DFT results

| compound | symmetry | case | functional | remark | mean atomic volume [Å3/atom] | measured |
|---|---|---|---|---|---|---|
| Y2Ru2Sn | C2/c | - | r2SCAN | - | 21.6 | - |
| Zr2NiAl5 | Pbam | - | r2SCAN | - | 16.3 | - |
| SrLaPd<sub>4</sub> | F-43m, cubic | - | r2SCAN | - | 20.1 | - |
| La<sub>6</sub>ZnSb<sub>15</sub> | Imm2, orthorhombic | - | r2SCAN+rVV10 | - | 29.9 | - |
| Ba<sub>2</sub>Sc<sub>2</sub>Ge<sub>2</sub>O | I4/mmm, tetragonal | - | r2SCAN+rVV10 | - | 24.4 | - |
| VCo<sub>3</sub> | P6<sub>3</sub>/mmc, hexagonal | - | optB86b-vdW | - | 10.6 | VCo3 (P6/mmm): volume = 11.21 Å³/atom (diffraction) |
| Mn2HgSeTe2 | Cm | - | r2SCAN | not the ground state | 30.9 | - |
| SnSi3 | P-3m1 | - | GFN1-xTB (tight binding) | - | 24.1 | - |
| Mg<sub>2</sub>CdTeSe<sub>2</sub> | Cmc2<sub>1</sub>, orthorhombic | - | r2SCAN+rVV10 | - | 28.9 | - |
| BaSn2O3 | C2/c | - | r2SCAN | - | 20.9 | - |
| CrNb<sub>2</sub>Te<sub>6</sub> | C2/m, monoclinic | - | r2SCAN+rVV10 | - | 26.9 | - |
| tetragonal LiNH<sub>2</sub> | - | - | r2SCAN | - | 7.8 | volume = 8.13 Å³/atom (diffraction) |
| Ag<sub>3</sub>Ni<sub>3</sub>TeO<sub>8</sub> | C2/m, monoclinic | - | r2SCAN | - | 12.0 | - |
| Sc<sub>3</sub>Hf<sub>2</sub>ZrIr<sub>6</sub> | Cmmm, orthorhombic | - | LDA+SOC | - | 16.3 | - |
| CrTa<sub>12</sub>O<sub>33</sub> | C2, monoclinic | - | r2SCAN | - | 13.7 | - |
| RuBi<sub>2</sub> | Fm-3m, cubic | - | PET-OMat-S (machine-learned potential) | - | 25.0 | - |
| GeTiO<sub>3</sub> | Pm-3m, cubic | - | TM | - | 11.6 | - |
| Ru<sub>5</sub>Ga | Cmmm, orthorhombic | - | PBEsol | - | 13.6 | - |
| Ca3Zr4As3 | I4/mmm | - | r2SCAN | - | 23.0 | - |
| C<sub>7</sub>H<sub>5</sub>Cl<sub>5</sub>OTi | P-1, triclinic | - | r2SCAN+rVV10 | - | 15.0 | volume = 15.56 Å³/atom (123 K, diffraction) |
| FePt2 | I4/mmm | - | PBEsol | - | 14.0 | - |
| LaGe | Pnma, orthorhombic | - | PBEsol | - | 25.9 | LaGe (Cmcm): volume = 26.46 Å³/atom (diffraction) |
| TiCrNb<sub>2</sub>C<sub>4</sub> | C2/m, monoclinic | - | MACE-MPA-0 (machine-learned potential) | - | 10.4 | - |
| Co<sub>2</sub>Pt | Cmcm, orthorhombic | -1.2% strain applied along the [100] axis | PBEsol | - | 12.0 | - |
| Pb<sub>2</sub>CdSe<sub>3</sub> | C2/m, monoclinic | - | PBEsol | doubtful: it relaxed to a cell whose proportions differ from the given one's by over 8% | 26.4 | - |
| Ag8BiSe6 | R-3 | - | r2SCAN | - | 23.3 | - |
| BaAl<sub>2</sub>Se<sub>4</sub> | P4/nbm, tetragonal | - | r2SCAN+rVV10 | - | 28.5 | - |
| Li<sub>2</sub>H<sub>4</sub>O<sub>2</sub>BrI | Pmm2, orthorhombic | -0.5% strain applied along the [001] axis | LDA | - | 12.8 | - |
| LaMg2AsS5 | P-1 | - | r2SCAN+rVV10 | - | 20.6 | - |
| Ti<sub>4</sub>In<sub>3</sub> | I4/mmm, tetragonal | - | r2SCAN | - | 19.1 | - |
| YPd<sub>7</sub>Sn<sub>2</sub> | I4/mmm, tetragonal | - | r2SCAN | - | 18.4 | - |
| NaCuSe | Cmcm | at 8 GPa | PBEsol | - | 17.4 | NaCuSe (P4/nmm) at ambient pressure: volume = 19.11 Å³/atom (diffraction) |